Calculated properties

Compound, Space group, System, lab value, Functional, Result
Sn4As2Se, "R-3m, #166", -, -, "PET-MAD, harmonic, at constant volume, on a structure that the potential relaxed and DFT didn't", harmonic phonon heat capacity at 298 K calculated with a machine-learned potential 170.8 J/(mol K)
V4CrFe, "P4/mmm, #123", -, -, r2SCAN meta-GGA, distance to the convex hull 8 meV atom⁻¹; cohesion energy 4.52 eV/atom; total DOS at the Fermi energy 0.68 per eV per atom; γ_band 9.60 mJ/(mol K²); crystallographic density D_x 6.84 g/cm3
L12 Ni3Ga, -, "double counting: fixed, bands: pbesol, kelvin: 600", "Ni3Ga (Cu3Au type, Pm-3m): band gap = 0 eV (a metal, no gap), Sommerfeld coefficient = 24 mJ/(mol K²)", "PBEsol+DMFT at 600 K with a fixed double counting, paramagnetic", band gap of the paramagnetic state from DMFT 0.0 eV; DMFT mass renormalization 1.68; DMFT Sommerfeld coefficient C_el/T per formula unit 22.6 mJ/(mol K²); largest dynamically screened local magnetic moment along a single axis in the paramagnetic phase (DMFT) 0.16 μ_B; largest DMFT instantaneous on-site magnetic moment (z component) 1.01 μ_B
Co2Se3, -, "(0001) slab, thickness t ≈ 10 Å", -, PBEsol+DMFT, Sommerfeld coefficient γ 13.015 mJ/(mol K²)
(100) Ta6Nb surface, "C2/m, #12", 10.3 Å thin film, -, PBEsol+DMFT, Sommerfeld coefficient γ 20.202 mJ/(mol K²)
Ca3Ag4Sn2, "C2/m, #12", -, -, r2SCAN meta-GGA, distance to the convex hull 61 meV atom⁻¹; cohesion energy 3.10 eV/atom; total DOS at the Fermi energy 0.54 per eV per atom; γ_band 11.43 mJ/(mol K²); crystallographic density D_x 5.98 g/cm3; formation energy per atom including spin-orbit coupling -0.412 eV/atom
Ag2Au3Al2, C2/m, -, -, r2SCAN meta-GGA, distance to the convex hull 101 meV atom⁻¹; cohesion energy 3.48 eV/atom; total DOS at the Fermi energy 0.26 per eV per atom; γ_band 4.20 mJ/(mol K²); crystallographic density D_x 11.73 g/cm3; formation energy per atom including spin-orbit coupling -0.179 eV/atom
CaMgPt2Al, "I-4m2, #119", -, -, r2SCAN meta-GGA, distance to the convex hull 35 meV atom⁻¹; cohesion energy 4.72 eV/atom; total DOS at the Fermi energy 0.37 per eV per atom; γ_band 4.35 mJ/(mol K²); crystallographic density D_x 8.22 g/cm3; formation energy per atom including spin-orbit coupling -0.944 eV/atom
CoNi2, -, "(0001) slab, ≈12-Å-thick layer, film plane {111} in the underlying cubic frame", -, PBEsol+DMFT, Sommerfeld coefficient γ 68.67 mJ/(mol K²)
AgNpZrS4, "Imma, #74", -, -, r2SCAN meta-GGA, distance to the convex hull 21 meV atom⁻¹; cohesion energy 5.11 eV/atom; total DOS at the Fermi energy 0.14 per eV per atom; γ_band 2.24 mJ/(mol K²); crystallographic density D_x 5.51 g/cm3; formation energy per atom including spin-orbit coupling -1.552 eV/atom
Ba3CuAg, "C2/m, #12", -, -, r²SCAN+rVV10, distance to the convex hull 30 meV atom⁻¹; cohesion energy 2.87 eV/atom; total DOS at the Fermi energy 0.81 per eV per atom; γ_band 9.50 mJ/(mol K²); crystallographic density D_x 4.73 g/cm3
FeRh15Ir4, "P4/mmm, #123", -, -, r2SCAN meta-GGA, distance to the convex hull 18 meV atom⁻¹; cohesion energy 5.77 eV/atom; total DOS at the Fermi energy 1.05 per eV per atom; γ_band 49.4 mJ/(mol K²); crystallographic density D_x 14.29 g/cm3; formation energy per atom including spin-orbit coupling -0.035 eV/atom
Ba2ScSnTe5, "Cmc21, #36", -, -, r²SCAN+rVV10, distance to the convex hull 54 meV atom⁻¹; cohesion energy 4.11 eV/atom; total DOS at the Fermi energy 0.29 per eV per atom; γ_band 6.03 mJ/(mol K²); crystallographic density D_x 5.63 g/cm3; formation energy per atom including spin-orbit coupling -1.366 eV/atom
KBaCo2Br8, "P-1, #2", -, -, r²SCAN+U+rVV10, distance to the convex hull 90 meV atom⁻¹; total DOS at the Fermi energy 0.015 per eV per atom; γ_band 0.5 mJ/(mol K²); crystallographic density D_x 4.08 g/cm3
Hf5In3P, "P63/mcm, #193", -, -, r2SCAN meta-GGA, distance to the convex hull 0.0 meV atom⁻¹; cohesion energy 5.26 eV/atom; total DOS at the Fermi energy 0.51 per eV per atom; γ_band 10.80 mJ/(mol K²); crystallographic density D_x 11.3 g/cm3; formation energy per atom including spin-orbit coupling -0.551 eV/atom
BaSrMgSi2O7, "P21, #4", -, -, r2SCAN meta-GGA, phonon entropy at 50 K 18 J/(mol K); phonon entropy at 100 K 64 J/(mol K); phonon entropy at 200 K 154 J/(mol K); phonon entropy at 298 K 229 J/(mol K); phonon entropy at 600 K 398 J/(mol K); phonon entropy at 1000 K 540 J/(mol K)
ScHfZr2N, P4/mmm, -, -, r2SCAN meta-GGA, distance to the convex hull 135 meV atom⁻¹; cohesion energy 6.07 eV/atom; total DOS at the Fermi energy 0.86 per eV per atom; γ_band 10.20 mJ/(mol K²); crystallographic density D_x 7.40 g/cm3; formation energy per atom including spin-orbit coupling -0.763 eV/atom
CaPt2In5, "Immm, #71", -, -, r2SCAN meta-GGA, distance to the convex hull 79 meV atom⁻¹; cohesion energy 3.76 eV/atom; total DOS at the Fermi energy 0.29 per eV per atom; γ_band 5.44 mJ/(mol K²); crystallographic density D_x 9.10 g/cm3; formation energy per atom including spin-orbit coupling -0.566 eV/atom
La8Ag2Au, C2/m, -, -, r2SCAN meta-GGA, distance to the convex hull 20 meV atom⁻¹; cohesion energy 3.94 eV/atom; total DOS at the Fermi energy 0.93 per eV per atom; γ_band 24.2 mJ/(mol K²); crystallographic density D_x 7.22 g/cm3; formation energy per atom including spin-orbit coupling -0.256 eV/atom
MgMn2Ga2, "P4/mbm, #127", -, -, r2SCAN meta-GGA, distance to the convex hull 35 meV atom⁻¹; cohesion energy 2.94 eV/atom; total DOS at the Fermi energy 0.22 per eV per atom; γ_band 2.55 mJ/(mol K²); crystallographic density D_x 5.77 g/cm3
Ba5IrAg, "C2/c, #15", -, -, r2SCAN meta-GGA, distance to the convex hull 47 meV atom⁻¹; cohesion energy 3.06 eV/atom; total DOS at the Fermi energy 0.62 per eV per atom; γ_band 10.22 mJ/(mol K²); crystallographic density D_x 4.58 g/cm3; formation energy per atom including spin-orbit coupling -0.161 eV/atom
Hf5MnRh4, "P4/mmm, #123", -, -, PBEsol+DMFT, Sommerfeld coefficient γ 17.41 mJ/(mol K²)
Pd8ZnAl2, "C2/m, #12", -, -, r2SCAN meta-GGA, distance to the convex hull 27 meV atom⁻¹; cohesion energy 4.35 eV/atom; total DOS at the Fermi energy 0.34 per eV per atom; γ_band 8.8 mJ/(mol K²); crystallographic density D_x 10.08 g/cm3
La2MgCu3Ge4, "P-4m2, #115", -, -, r2SCAN meta-GGA, distance to the convex hull 32 meV atom⁻¹; cohesion energy 4.26 eV/atom; total DOS at the Fermi energy 0.30 per eV per atom; γ_band 7.0 mJ/(mol K²); crystallographic density D_x 6.82 g/cm3
MgGaGe, R-3m, -, -, r2SCAN meta-GGA, distance to the convex hull 127 meV atom⁻¹; cohesion energy 2.86 eV/atom; total DOS at the Fermi energy 0.24 per eV per atom; γ_band 1.74 mJ/(mol K²); crystallographic density D_x 4.41 g/cm3
TaNb3B4, "Pm-3m, #221", -, -, PBEsol+DMFT, Sommerfeld coefficient γ 3.688 mJ/(mol K²)
BaMgAg2, "Pmmn, #59", -, -, r2SCAN meta-GGA, distance to the convex hull 26 meV atom⁻¹; cohesion energy 2.59 eV/atom; total DOS at the Fermi energy 0.54 per eV per atom; γ_band 5.08 mJ/(mol K²); crystallographic density D_x 5.44 g/cm3
IrNi, "P4/mmm, #123", -, -, DFT (PBEsol), absolute entropy at 298.15 K 65.04 J/(mol K)
Cr2AlC MAX phase, -, "u: 3.0, j: 0.48, double counting: fixed, bands: pbesol, kelvin: 600", "Cr2AlC (Cr2AlC type, P63/mmc): Sommerfeld coefficient = 17.148 mJ/(mol K²) (specific heat); Cr2AlC (P63/mmc): band gap = 0 eV (a metal, no gap)", "PBEsol+DMFT at 600 K with U = 3 eV, J = 0.48 eV and a fixed double counting, paramagnetic", band gap of the paramagnetic state from DMFT 0.0 eV; DMFT mass renormalization 1.19; DMFT Sommerfeld coefficient C_el/T per formula unit 8.5 mJ/(mol K²); largest dynamically screened local magnetic moment along a single axis in the paramagnetic phase (DMFT) 0.21 μ_B; largest DMFT instantaneous on-site magnetic moment (z component) 1.793 μ_B
Ru4AlGe3, "P4/mmm, #123", -, -, r2SCAN meta-GGA, distance to the convex hull 20 meV atom⁻¹; cohesion energy 5.43 eV/atom; total DOS at the Fermi energy 0.20 per eV per atom; γ_band 3.76 mJ/(mol K²); crystallographic density D_x 9.99 g/cm3
LaPdIn, "P-62m, #189", -, -, r2SCAN meta-GGA, phonon entropy at 50 K 24.3 J/(mol K); phonon entropy at 100 K 61.8 J/(mol K); phonon entropy at 200 K 109.2 J/(mol K); phonon entropy at 298 K 138.3 J/(mol K); phonon entropy at 600 K 190.2 J/(mol K); phonon entropy at 1000 K 228.3 J/(mol K)
Ca2CuZn, "P4/mmm, #123", -, -, r2SCAN meta-GGA, distance to the convex hull 88 meV atom⁻¹; cohesion energy 2.48 eV/atom; total DOS at the Fermi energy 0.72 per eV per atom; γ_band 6.76 mJ/(mol K²); crystallographic density D_x 3.74 g/cm3